Simulation summary

Compound	Symmetry	System	Method	Remark	Result	experimental value
Ir$_8$In	I4/mmm, No. 139	-	r2SCAN meta-GGA	-	nearest-neighbour Ir–Ir distance 2.63 Å; closest Ir–In contact distance 2.77 Å	-
La2GeSi3	Imm2	-	r2SCAN meta-GGA	-	interband contribution to ε$_2$ at 3 eV 15; interband contribution to ε$_2$ at 5 eV 7.9	-
L12 Pd$_3$Sn	Pm-3m, No. 221	-	HSE06 hybrid DFT	-	average volume per atom 16.0 Å³/atom	volume = 15.71 Å³/atom (diffraction)
Lu$_2$PbI$_2$	R-3m, No. 166	-2.25% biaxial strain in the (0001) plane, other dimensions held	r2SCAN+D3(BJ)	doubtful: the gap is so narrow that the bands may be crossed or inverted	calculated energy gap 0.04 eV	-
K$_4$ZnBi$_2$	R-3m, No. 166	-	HSE06 hybrid DFT	-	calculated energy gap 0.96 eV	-
interfacial Sn occupying Ge or Si lattice sites in the SiO$_2$/Si$_{0.5}$Ge$_{0.5}$(001) heterostructure	-	0.81×10¹⁴ per cm²	r2SCAN meta-GGA	an idealized interface; this method failed its lab check	energy to transfer the dopant from the Si$_{0.5}$Ge$_{0.5}$ interior to the interface -0.10 eV; electron potential energy step due to the dopant, SiO$_2$ side minus Si$_{0.5}$Ge$_{0.5}$ side 0.01 eV	-
NiIn2GaO6	P-6m2	-	r2SCAN meta-GGA	-	volumetric mass density 6.68 g/cm^3; cohesive energy of the solid 4.60 eV atom⁻¹	-
Mo(110) on B-ended VB2(0001) (aluminium diboride structure)	-	-	r2SCAN+rVV10	this method failed its lab check	separation work 5.61 J/m²; work of adhesion (limited to the metal's work of cohesion) 5.61 J/m²; wetting angle θ 48 deg	-
AlIn2N2P	P3m1	-	r2SCAN-L	-	density of states within about 0.2 eV of the Fermi energy 0.112 states/eV per atom	-
zincblende GaSb	-	-	r2SCAN+rVV10	-	C$_{33}$ 88.6 GPa; C$_{44}$ 44.2 GPa; C$_{66}$ 44.2 GPa	C44 = 43.3 GPa (zincblende, single crystal)
BaGaAlSe$_4$	P4/nbm, No. 125	-	r2SCAN+rVV10	-	rigidity modulus 19 GPa; elastic modulus 47 GPa	-
BaZr2GeO	P4/nmm	(001) surface	r2SCAN meta-GGA	-	work function φ 2.90 eV	-